Simulation summary

Compound, Space group, System, Method, Result, lab value
CdZnSe2, P3m1, -, DFT (PBEsol), bulk modulus K 57 GPa, -
β-cristobalite silicon dioxide, I-42d, (001) in-plane biaxial strain of +0.75%, DFT (PBEsol), V/N 15.3 A^3/atom, unstrained SiO2 (P3121): volume = 12.58 Å³/atom (diffraction)
NbGa2, P6/mmm, -, DFT (PBEsol), frequency of the lowest Γ-point optical mode (negative values denote imaginary frequencies) 82.22 cm^-1, -
AlBNAs, R3m, -2% uniaxial strain along [0001], SCAN, calculated min. direct gap 1.249 eV, -
rock-salt rubidium bromide, -, -, r²SCAN+rVV10, mass per unit volume 3.42 g/cm^3; decomposition energy ΔE_d (compound minus competing phases) -312 meV atom⁻¹; atomization energy per atom 3.14 eV atom⁻¹, "density = 3.35 g/cm³ (face-centred cubic), cohesive energy = 3.05 eV per atom"
ThIr₄B₄, P4₂/n, -, r2SCAN meta-GGA, ΔH_f -0.63 eV atom⁻¹, -
MnSiO₂(OH)₂, P2₁, -, DFT (PBE), calculated band gap 2.60 eV, -
2H-lead diiodide, P-3m1, -, r2SCAN meta-GGA, ΔH_f -0.77 eV atom⁻¹, "formation enthalpy = -175.5 kJ/mol (trigonal, 298 K)"
LiRaBi, P63/mmc, -, HSE06 hybrid DFT, calculated band gap 0.86 eV, -
HfTaC₂, P4/mmm, (1+1) SL, r2SCAN meta-GGA, "average DOS within approximately ±0.4 eV of the Fermi level 0.246 states/eV per atom; Hill shear modulus 217.5 GPa; aggregate Young's modulus Y (VRH) 522.2 GPa; orientationally averaged unscreened plasma frequency 6.712 eV; ħω_p,ab 6.562 eV; intraband plasma frequency ω_p (E ∥ c) 7.003 eV", "HfTaC2 (alloy, Fm-3m): Young's modulus = 549 GPa (95.7% dense)"
AuCu3-type ThSn3, Pm-3m, -, r2SCAN meta-GGA, mass per unit volume 9.15 g/cm^3; decomposition energy ΔE_d (compound minus competing phases) 18 meV atom⁻¹; atomization energy per atom 4.35 eV atom⁻¹; density of states at the Fermi energy 0.69 per eV per atom, "density = 9.3 g/cm³ (L12, 298 K, X-ray powder diffraction)"
LaAuGe, P6₃mc, (0001) in-plane biaxial strain of -0.75%, DFT (PBE), V/N 24.1 A^3/atom, unstrained LaAuGe (P63mc): volume = 23.45 Å³/atom (diffraction)
SiC3, P-4m2, -, GFN1-xTB (tight binding), bulk modulus K 314 GPa, -
Na₃C, P-3, "wavelength: 633, thickness: 10", r²SCAN+rVV10, "lowest plasma energy E_p over electric-field directions 1.61 eV; ω_p,mid/ω_p,max (principal values) 1; R(633 nm) 94 %; negative of the ratio of the real to the imaginary part of the permittivity at 633 nm 10.32; CIE 1976 lightness (L*) 97; CIELAB a* 0.00", -
rock-salt strontium monotelluride, -, -, r2SCAN meta-GGA, V/N 37.7 A^3/atom, -
TiGeTe6, C2/m, -, HSE06 hybrid DFT, calculated direct gap E_g^dir 0.75 eV, -